With r2SCAN, we obtain for CuRu in P-6m2, #187 a lowest optical phonon frequency at Γ (imaginary shown as negative) of 122.2 cm⁻¹, a phonon-limited in-plane resistivity ρab at 300 K of 14.33 uOhm cm, a phonon contribution to the c-axis resistivity at 300 K of 20.73 uOhm cm, a λe-ph of 0.709 and a mean free path le of conduction electrons at 300 K of 3.429 nm.

With PBEsol, we obtain for LiI in P63/mmc a lowest optical phonon frequency at Γ (imaginary shown as negative) of 60.71 cm⁻¹.

Calculations on Al3NiPtRh in P4mm, #99 with PBEsol yield a lowest optical phonon frequency at Γ (imaginary shown as negative) of 82.45 cm⁻¹.

With PBEsol, we obtain for CuPt-type In0.5Al0.5P a lowest optical phonon frequency at Γ (imaginary shown as negative) of 74.84 cm⁻¹.

Calculations on Ca3GeAs in Pm-3m with PBEsol yield a lowest optical phonon frequency at Γ (imaginary shown as negative) of -29.46 cm⁻¹.

Calculations on alpha-nickel monosulfide in P6_3/mmc, #194 with PET-OMat-S (machine-learned potential) yield a lowest optical phonon frequency at Γ (imaginary shown as negative) of 99.97 cm⁻¹.

With r2SCAN, we obtain for ordered W0.5Mo0.5GeSi in P4mm, #99 a lowest optical phonon frequency at Γ (imaginary shown as negative) of 138.8 cm⁻¹.

Experiment gives LiCoO2 (R-3m) at ambient pressure a thermal conductivity of 4 W/(m K) (polycrystal, 280 K, steady-state). Calculations on layered LiCoO2 in R-3m (at 1.5 GPa) with PBEsol yield a lowest optical phonon frequency at Γ (imaginary shown as negative) of 251.3 cm⁻¹, an average κL at 300 K of 30.64 W/(m K), a κL (⊥ c, 300 K) of 41.88 W/(m K), a lattice thermal conductivity κL along c at 300 K of 8.173 W/(m K) and an average κL at 300 K (isotopically pure) of 31.18 W/(m K).

Calculations on Mo2NbW in Fm-3m, #225 with PET-OMAD-S (machine-learned potential) yield a lowest optical phonon frequency at Γ (imaginary shown as negative) of 179.9 cm⁻¹.

With MACE-MPA-0 (machine-learned potential), we obtain for RhRu in R-3m, #166 a lowest optical phonon frequency at Γ (imaginary shown as negative) of 105.4 cm⁻¹.

Calculations on AuCSc in P6_3mc, #186 with PBEsol yield a lowest optical phonon frequency at Γ (imaginary shown as negative) of 82.63 cm⁻¹.

Calculations on C2SiW in P6_3mc, #186 with PBEsol yield a lowest optical phonon frequency at Γ (imaginary shown as negative) of 57.65 cm⁻¹.

Calculations on CHfNNb in I4_1md, #109 with PET-OMat-S (machine-learned potential) yield a lowest optical phonon frequency at Γ (imaginary shown as negative) of 127.8 cm⁻¹.

With GFN1-xTB (tight binding), we obtain for SiGe3 in P-6m2 a lowest optical phonon frequency at Γ (imaginary shown as negative) of 44.16 cm⁻¹.

Experiment gives unstrained Re (P63/mmc) an electron–phonon coupling constant of 0.46 (by McMillan's formula). With PBEsol, we obtain for hcp rhenium in P6_3/mmc, #194 (under biaxial strain of -3% in the (10-10) plane) a lowest optical phonon frequency at Γ (imaginary shown as negative) of 121.1 cm⁻¹, a λe-ph of 0.795 and a mean free path le of conduction electrons at 300 K of 4.263 nm.

With PBEsol, we obtain for ordered Ga0.5Al0.5Sb in P3m1, #156 a lowest optical phonon frequency at Γ (imaginary shown as negative) of 40.68 cm⁻¹, an average κL at 300 K of 25.32 W/(m K), a κL (⊥ c, 300 K) of 27.21 W/(m K), a lattice thermal conductivity κL along c at 300 K of 21.54 W/(m K) and an average κL at 300 K (isotopically pure) of 25.80 W/(m K).

With r2SCAN, we obtain for γ-TiAl in P4/mmm (-3% biaxial strain in the (001) plane) a lowest optical phonon frequency at Γ (imaginary shown as negative) of 272.6 cm⁻¹.

Calculations on ordered Sn0.25Ge0.75O2 in Cmmm, #65 (-4.5% strain along [001], no Poisson relaxation) with PBE yield a lowest optical phonon frequency at Γ (imaginary shown as negative) of 100.2 cm⁻¹, a relative permittivity εr (electronic contribution, averaged over directions) of 4.298 and a static refractive index n(0) averaged over directions of 2.073.

Calculations on AlCoCuTi in P4mm, #99 with PET-OMat-S (machine-learned potential) yield a lowest optical phonon frequency at Γ (imaginary shown as negative) of 142.6 cm⁻¹.

With PBEsol, we obtain for TiMoN2 in P63/mmc a lowest optical phonon frequency at Γ (imaginary shown as negative) of 133.3 cm⁻¹, a phonon-limited in-plane resistivity ρab at 300 K of 56.97 uOhm cm, a phonon contribution to the c-axis resistivity at 300 K of 138.8 uOhm cm, a λe-ph of 0.686 and a mean free path le of conduction electrons at 300 K of 1.881 nm.

Calculations on NbWSi4 in P4/mmm with PET-OMAD-S (machine-learned potential) yield a lowest optical phonon frequency at Γ (imaginary shown as negative) of 141.8 cm⁻¹.

Calculations on alpha-titanium in P6_3/mmc, #194 (under biaxial strain of +1.6% in the (0001) plane) with PBEsol yield a lowest optical phonon frequency at Γ (imaginary shown as negative) of 132.8 cm⁻¹.

With SevenNet-l3i5 (machine-learned potential), we obtain for NiAs-type SnCu in P63/mmc (at 4 GPa) a lowest optical phonon frequency at Γ (imaginary shown as negative) of 103.8 cm⁻¹.

With r2SCAN, we obtain for ordered Ga0.5Al0.5P0.5Sb0.5 in P3m1, #156 a lowest optical phonon frequency at Γ (imaginary shown as negative) of 67.26 cm⁻¹.